First-principles data

r²SCAN predicts that Zr$_2$Ge (zirconium germanide) in No. 62 has an E$_{hull}$ of 89 meV atom⁻¹, an energy of cohesion of 5.80 eV per atom, a DOS at the Fermi level of 0.69 per eV per atom, a band-structure Sommerfeld coefficient γ$_{band}$ of 4.89 mJ/(mol K²) and a crystal density of 6.91 g/cm3. r²SCAN gives Sc2Cu2Zn in P4/mbm an E$_{hull}$ of 41 meV atom⁻¹, an energy of cohesion of 3.73 eV per atom, a DOS at the Fermi level of 0.80 per eV per atom, a band-structure Sommerfeld coefficient γ$_{band}$ of 9.40 mJ/(mol K²) and a crystal density of 5.58 g/cm3. r²SCAN gives MnNiPt6 in P4/mmm an E$_{hull}$ of 15 meV atom⁻¹, an energy of cohesion of 5.54 eV per atom, a DOS at the Fermi level of 0.91 per eV per atom, a band-structure Sommerfeld coefficient γ$_{band}$ of 17.04 mJ/(mol K²), a crystal density of 18.21 g/cm3 and a SOC-corrected formation energy of -0.278 eV per atom. r2SCAN+rVV10 predicts that CdBe$_4$Te$_5$ (cadmium beryllium telluride) in No. 119 has a vib. entropy (50 K) of 44 J/(mol K), a vib. entropy (100 K) of 115 J/(mol K), a vib. entropy (200 K) of 225 J/(mol K), a vib. entropy (298 K) of 306 J/(mol K), a vib. entropy (600 K) of 466 J/(mol K) and a vib. entropy (1000 K) of 591 J/(mol K). r²SCAN predicts that delafossite CuInO2 in R-3m has a heat capacity at constant volume (50 K) of 19.6 J/(mol K), a heat capacity at constant volume (100 K) of 39.2 J/(mol K), a heat capacity at constant volume (200 K) of 66.0 J/(mol K), a heat capacity at constant volume (298 K) of 80.0 J/(mol K), a heat capacity at constant volume (600 K) of 93.6 J/(mol K) and a heat capacity at constant volume (1000 K) of 97.6 J/(mol K). PBEsol+DMFT gives a 2D form of V$_3$Te$_2$ (vanadium telluride) in No. 139 (number of layers: 3) an electronic heat capacity coefficient of 11.465 mJ/(mol K²). r²SCAN gives ScCuSi (scandium copper silicide) in No. 189 an E$_{hull}$ of 0.0 meV atom⁻¹, an energy of cohesion of 4.89 eV per atom, a DOS at the Fermi level of 0.16 per eV per atom, a band-structure Sommerfeld coefficient γ$_{band}$ of 1.17 mJ/(mol K²) and a crystal density of 4.90 g/cm3. Experiment gives it a density of 4.85 g/cm³ (Fe2P type, X-ray density, X-ray powder diffraction). PBEsol+DMFT gives TaTiMoS$_6$ (tantalum titanium molybdenum sulfide) in No. 156 an electronic heat capacity coefficient of 6.219 mJ/(mol K²). r²SCAN gives intermetallic Ti$_4$MnBi$_2$ in No. 140 an E$_{hull}$ of 0.0 meV atom⁻¹, an energy of cohesion of 4.09 eV per atom, a DOS at the Fermi level of 0.38 per eV per atom, a band-structure Sommerfeld coefficient γ$_{band}$ of 6.30 mJ/(mol K²), a crystal density of 7.87 g/cm3 and a SOC-corrected formation energy of -0.271 eV per atom. When it is measured, the Sommerfeld coefficient is 56.98 mJ/(mol K²) (above the magnetic order at 1.9 K, from 10 to 18 K, from the heat capacity, on a single crystal). r²SCAN predicts that intermetallic Zr$_6$TiIn$_5$ in No. 10 has an E$_{hull}$ of 17 meV atom⁻¹, an energy of cohesion of 4.60 eV per atom, a DOS at the Fermi level of 0.71 per eV per atom, a band-structure Sommerfeld coefficient γ$_{band}$ of 20.0 mJ/(mol K²) and a crystal density of 7.42 g/cm3. r²SCAN predicts that intermetallic La$_2$Rh$_2$Zn in No. 127 has an E$_{hull}$ of 113 meV atom⁻¹, an energy of cohesion of 4.68 eV per atom, a DOS at the Fermi level of 0.63 per eV per atom, a band-structure Sommerfeld coefficient γ$_{band}$ of 7.45 mJ/(mol K²) and a crystal density of 8.23 g/cm3. PBEsol+DMFT predicts that manganese disilicide (MnSi$_2$) in No. 181 (in the VSi$_2$ lattice) has an electronic heat capacity coefficient of 15.915 mJ/(mol K²). r2SCAN+rVV10 predicts that dilead trioxide (Pb$_2$O$_3$) in No. 148 has a heat capacity at constant volume (50 K) of 32.5 J/(mol K), a heat capacity at constant volume (100 K) of 59.0 J/(mol K), a heat capacity at constant volume (200 K) of 91.5 J/(mol K), a heat capacity at constant volume (298 K) of 106.5 J/(mol K), a heat capacity at constant volume (600 K) of 119.5 J/(mol K) and a heat capacity at constant volume (1000 K) of 123.0 J/(mol K). Experimentally, Pb2O3 (P21/c) has a heat capacity of 107.7 J/(mol K) (298.15 K). r²SCAN predicts that Heusler Co$_2$GaMn has a heat capacity at constant volume (50 K) of 13.2 J/(mol K), a heat capacity at constant volume (100 K) of 48.4 J/(mol K), a heat capacity at constant volume (200 K) of 81.2 J/(mol K), a heat capacity at constant volume (298 K) of 90.8 J/(mol K), a heat capacity at constant volume (600 K) of 97.6 J/(mol K) and a heat capacity at constant volume (1000 K) of 98.8 J/(mol K). r2SCAN, harmonic, at constant volume predicts that Al$_4$H$_3$LiO$_8$ in No. 160 has a r2SCAN harmonic phonon heat capacity at 298 K of 221 J/(mol K). r²SCAN gives LaCoC2 in Amm2 an E$_{hull}$ of 21 meV atom⁻¹, an energy of cohesion of 6.26 eV per atom, a DOS at the Fermi level of 0.30 per eV per atom, a band-structure Sommerfeld coefficient γ$_{band}$ of 2.88 mJ/(mol K²) and a crystal density of 6.77 g/cm3. PBEsol+DMFT gives intermetallic Ti$_2$IrAl$_3$ in No. 166 an electronic heat capacity coefficient of 11.970 mJ/(mol K²). PBEsol+DMFT predicts that Ni$_3$In$_2$Se$_2$ (nickel indium selenide) in No. 166 ((0001) plane strained biaxially by +2%) has an electronic heat capacity coefficient of 10.458 mJ/(mol K²). r²SCAN gives Ca$_5$Al$_2$Sb (calcium aluminum antimonide) in No. 140 an E$_{hull}$ of 38 meV atom⁻¹, an energy of cohesion of 3.03 eV per atom, a DOS at the Fermi level of 0.51 per eV per atom, a band-structure Sommerfeld coefficient γ$_{band}$ of 9.52 mJ/(mol K²), a crystal density of 2.55 g/cm3 and a SOC-corrected formation energy of -0.514 eV per atom. r²SCAN predicts that NiInZrSe$_3$ (nickel indium zirconium selenide) in No. 11 has an E$_{hull}$ of 91 meV atom⁻¹, an energy of cohesion of 4.31 eV per atom, a DOS at the Fermi level of 0.41 per eV per atom, a band-structure Sommerfeld coefficient γ$_{band}$ of 5.82 mJ/(mol K²) and a crystal density of 5.84 g/cm3. r²SCAN gives intermetallic Nb$_8$Ga in No. 69 an E$_{hull}$ of 67 meV atom⁻¹, an energy of cohesion of 6.09 eV per atom, a DOS at the Fermi level of 0.87 per eV per atom, a band-structure Sommerfeld coefficient γ$_{band}$ of 18.45 mJ/(mol K²) and a crystal density of 8.46 g/cm3. r²SCAN gives ClCu$_6$O$_8$Tl in No. 225 an E$_{hull}$ of 0.0 meV atom⁻¹, an energy of cohesion of 3.88 eV per atom, a DOS at the Fermi level of 0.15 per eV per atom, a band-structure Sommerfeld coefficient γ$_{band}$ of 5.6 mJ/(mol K²), a crystal density of 6.45 g/cm3 and a SOC-corrected formation energy of -0.787 eV per atom. PBEsol+DMFT gives intermetallic Ta$_3$Mo$_2$ in No. 139 an electronic heat capacity coefficient of 11.220 mJ/(mol K²). r2SCAN+rVV10 gives RhSe$_2$TeY$_4$ in No. 10 an E$_{hull}$ of 83 meV atom⁻¹, an energy of cohesion of 5.46 eV per atom, a DOS at the Fermi level of 0.65 per eV per atom, a band-structure Sommerfeld coefficient γ$_{band}$ of 12.24 mJ/(mol K²), a crystal density of 6.10 g/cm3 and a SOC-corrected formation energy of -1.572 eV per atom.